- BaCaAu2P2 [P-3m1]: DFT-HSE06 theoretical band gap 0.00 eV
- Bi2CuScS5 [Cmc2_1]: DFT-r2SCAN ratio of bulk modulus to shear modulus 1.27, longitudinal speed of sound 3.13 km s⁻¹, shear sound velocity 1.94 km s⁻¹, vm 2.14 km s⁻¹, Debye temperature 224 K, minimum lattice contribution to the thermal conductivity 0.48 W/(m·K)
- K2TlUCl6 [C2/m]: r²SCAN+U avg. Bader charge (K) 0.89 e, avg. Bader charge (Tl) 0.76 e, avg. Bader charge (U) 2.13 e, avg. Bader charge (Cl) -0.78 e
- Ti2TaIr3 [Pmma]: DFT-r2SCAN density of electronic states at εF 0.84 per eV per atom
- Dy2AuAl6Si4 [R-3m]: DFT-r2SCAN average Bader volume per Dy atom 17.6 Å³, average Bader volume per Au atom 38.6 Å³, average Bader volume per Al atom 7.9 Å³, average Bader volume per Si atom 33.2 Å³
- WOBr4 [I4], Tb substitutional on W: r²SCAN+rVV10 with HSE06 band edges (remark: further charges may be stable; 4f levels left out) (0/-) level relative to the valence band maximum 0.22 eV, (0/-) level's depth below the conduction band minimum 1.58 eV, (-/2-) level relative to the valence band maximum 1.43 eV, (-/2-) level's depth below the conduction band minimum 0.37 eV, (2-/3-) level relative to the valence band maximum 1.75 eV, (2-/3-) level's depth below the conduction band minimum 0.05 eV
- TlAgBeBr4 [P2_1/m]: r²SCAN+rVV10 DOS-weighted average of E − E_VBM over occupied Br 4p states -2.06 eV
- IrCo2Ni [I-4m2]: MS-B86bl DOS within ~0.4 eV of EF 0.935 states/eV per atom, spin polarisation near the Fermi level -11.05 %, largest local spin magnetic moment μ_spin 1.932 Bohr magnetons
- cubic YHO [F-43m]: an estimate of Ce³⁺'s light (r²SCAN+U ΔSCF and a learned potential's force constants) estimated ΔE_Stokes(Ce³⁺) 0.27 eV, predicted full width at half maximum of each of the two Ce³⁺ emission sub-bands at 300 K 282 meV
- Ag2ScInO4 [P-3m1], In vacancy, in equilibrium with the phases into which the crystal would decompose: r²SCAN with HSE06 band edges (remark: further charges may be stable) charge-state +1 formation energy (EF at the VB maximum) 6.17 eV, charge-state -2 formation energy (EF at the VB maximum) 6.74 eV, charge-state -3 formation energy (EF at the VB maximum) 8.04 eV
- C6H6N4O2 [P-1], (001) biaxial strain, ε = -1.5%: HISS theoretical band gap 4.60 eV
- CaLa5N6 [C2/m]: DFT-HSE06 largest absolute integrated magnetization in any N atomic sphere 0.23 Bohr magnetons